Computed values

formula & symmetry & system & experimental value & theory & result \\
\hline
BeCdSi2P4 & I-4, #82 & - & - & DFT (r2SCAN) & B0 90 GPa \\
La5Co2B6 & R-3m & - & - & DFT (r2SCAN) & resistivity × MFP, worst axis 67.3 ×10⁻¹⁶ Ω m² \\
CuAu(101)–W-terminated WC(0001) (tungsten carbide structure) interface & - & - & - & r2SCAN+rVV10 & work of separation (WoS) 3.95 J m-2; W_adh (upper limit 2 × metal surface energy) 2.81 J m-2; wetting angle θ 0 degrees; interface spacing 2.23 angstrom \\
Na2ScO6Cl & R-3, #148 & - & - & G0W0+BSE & binding energy of the lowest zero-momentum exciton 0.823 eV; n(589 nm) with excitonic effects 1.923 \\
Pd2NiIn & P4/mmm, #123 & with the lattice vectors of Pd2AuIn & - & PBEsol+DMFT & largest long-lived d-shell local moment in the paramagnetic state 0.845 Bohr magnetons; maximum instantaneous local moment of a d shell 1.054 Bohr magnetons; ratio of the quasiparticle effective mass to the band mass 8.474 \\
MnP-type platinum monogermanide & - & ε_biax = -1.5% in the (001) plane & unstrained PtGe (Pnma): volume 16.08 Å³/atom (diffraction) & HSE12s & V/N 15.9 Å³ per atom \\
K2Zr7Cl18 & P-1, #2 & - & - & r2SCAN+rVV10 & n-type DOS effective mass 4.5 m₀; NC (300 K) 2.4e+20 per cm³; CB1–CB2 separation within the CBM spin channel 0.07 eV; hole DOS effective mass 17 m₀; effective valence band density of states (300 K) 1.8e+21 per cm³; splitting between the top valence band and the next same-spin band 0.00 eV \\
orthorhombic bismuth selenide & Pnma, #62 & vanadium-for-bismuth substitution, 4c position, (x, y, z) = (0.34, 0.25, 0.96) & - & r2SCAN+rVV10 with HSE06 band edges & FWHM at room temperature of the luminescence from electron capture by a centre of charge +1 0.35 eV \\